[r²SCAN] ScDyTl2S4 [P2/m]: ΔHf = -1.7 eV atom⁻¹
[GGA-PBEsol] CuRhSi [Pnma]: net magnetization = 0.0 Bohr magnetons per atom
[r²SCAN] BiSn4La3 [I4/mcm]: lanthanum 5d occupation number per atom = 2.1, lanthanum 4f occupation number per atom = 0.2, EF-referenced center of mass of the occupied La 4f partial DOS = -1.37 eV, tin 5s occupation number per atom = 1.4, EF-referenced center of mass of the occupied Sn 5s partial DOS = -7.48 eV, tin 5p occupation number per atom = 2.6
[r2SCAN+rVV10] In5P3S3 [Pmm2], at 600 K: percentage ratio of third-order to harmonic forces under classical thermal sampling = 26, percentage contribution of four-phonon processes to the scattering of heat-carrying phonons = 38, coherences' conductivity κC as a percentage of total lattice thermal conductivity = 6
[HSE] hexagonal La2O3 [P-3m1], Sr on La's site next to Sr on La's site (remark: shallow levels aren't counted): lowest stable charge state q_min = -2 e
[r2SCAN+rVV10] AcSbS3 [P21/m]: ΔHf = -1.5 eV atom⁻¹
[PET-OMat-S (machine-learned potential)] BiTaTi2 [P4/mmm]: lowest ω_opt(Γ) (< 0 if imaginary) = 95.31 1/cm
[r²SCAN] Zn2Ag2La [I4/mmm]: mean net atomic charge of La from Bader analysis = 1.58 e, mean net atomic charge of Ag from Bader analysis = -0.76 e, mean net atomic charge of Zn from Bader analysis = -0.03 e
[r2SCAN + spin-orbit coupling] Sn5TeSe4 [C2/m], holes (remark: The undoped crystal's own electrons and holes change the coefficient by 10 μV/K or more up to 10¹⁸ per cm³ at 300 K, up to 10¹⁹ at 600 K and up to 10²⁰ at 900 K, and the second set's often at heavier doping and lower temperature too. Those values, of which some even have their sign reversed, hang on the gap, and on giving electrons and holes the same relaxation time. r2SCAN usually makes a gap too narrow. HSE06 gives these bands a gap of 0.14 eV): Seebeck coefficient at 900 K and a carrier concentration of 1e+18 cm⁻³ = 4 μV K⁻¹, Seebeck coefficient at 900 K and a carrier concentration of 1e+19 cm⁻³ = 34 μV K⁻¹, Seebeck coefficient at 900 K and a carrier concentration of 1e+20 cm⁻³ = 163 μV K⁻¹, Seebeck coefficient at 900 K and a carrier concentration of 1e+21 cm⁻³ = 91 μV K⁻¹
[r2SCAN+rVV10] MnMg4Te4S [I-4]: energy above hull (E_hull) = 36 meV atom⁻¹, cohesive energy (E_coh) = 3.42 eV atom⁻¹, density ρ = 3.79 g/cm^3, formation enthalpy with spin-orbit coupling = -1.027 eV atom⁻¹
[r2SCAN+rVV10] WS2 [Pnnm]: net magnetization = 0.0 Bohr magnetons per atom
[r²SCAN] Fe4B3 [Pnma]: ρλ along the worst axis = 36.1 ×10⁻¹⁶ Ω m², degree of spin polarization of the current = 16 %
[r²SCAN] Al24PtTi7 [P4/mmm], (100) facet: surface energy σ = 1.8 J/m²
[r2SCAN with HSE06 band edges] Si(100)/VCoSi interface (remark: this method failed its lab check): ΦBn = 0.50 eV, ΦBp = 0.62 eV
[r²SCAN] L10 NiCo [P4/mmm]: ΔHf = 0.0 eV atom⁻¹
[r²SCAN] Y2SrS4 [Pnma]: effective mass of electrons along the crystallographic b axis = 0.34 m_0, electron effective mass along [001] = 0.72 m_0, electron effective mass along a = 1.2 m_0
[r²SCAN] calcium orthostannate [Pbam], at 600 K: percentage ratio of third-order to harmonic forces under classical thermal sampling = 23, percentage contribution of four-phonon processes to the scattering of heat-carrying phonons = 11, coherences' conductivity κC as a percentage of total lattice thermal conductivity = 10
[r2SCAN+rVV10] CaSe4Br6 [P-1]: ΔHf = -0.7 eV atom⁻¹
[r2SCAN+rVV10 with HSE06 band edges] LaPS4 [I41/acd], Mg replacing La (MgLa), site 8a at 0 0.25 0.38, in the growth that favours it most: ΔHf (EF = E_VBM + Eg/2) = 0.72 eV
[vdW-DF2] m-zirconium dioxide, +6.75% shear strain between [100] and [010]: strain-induced change in total energy = 18.72 meV atom⁻¹, tangential stress = 6.808 GPa
[r2SCAN+U] ZnFeSn2O6 [P1]: Pugh ratio (K/G) = 3.13, longitudinal sound velocity = 5.93 km s⁻¹, shear wave velocity = 2.81 km s⁻¹, vm = 3.16 km s⁻¹, T_Debye = 416 K, minimal lattice thermal conductivity (k_min) = 1.3 W m⁻¹ K⁻¹
[r2SCAN+rVV10] Fm-3m MgO(100) on R-3m Bi2Te2Se(0001): work of separation per unit area = 0.314 J/m², closest atomic contact across the interface = 3.36 Å, interfacial dipole = -0.386 eV
[r²SCAN] InNi4Sc [F-43m]: rigidity modulus = 70.6 GPa, modulus of elasticity = 185 GPa, Poisson's ratio σ = 0.31, density ρ = 8.21 g/cm^3, incompressibility K = 164 GPa, Ranganathan–Ostoja-Starzewski anisotropy index = 0.20
[r²SCAN] mu-Fe6Ta7: rigidity modulus = 96.2 GPa, modulus of elasticity = 249 GPa, Poisson's ratio σ = 0.29, density ρ = 13.8 g/cm^3, incompressibility K = 201 GPa, Ranganathan–Ostoja-Starzewski anisotropy index = 0.25; vs lab value: Young's modulus 257 GPa (nanoindentation)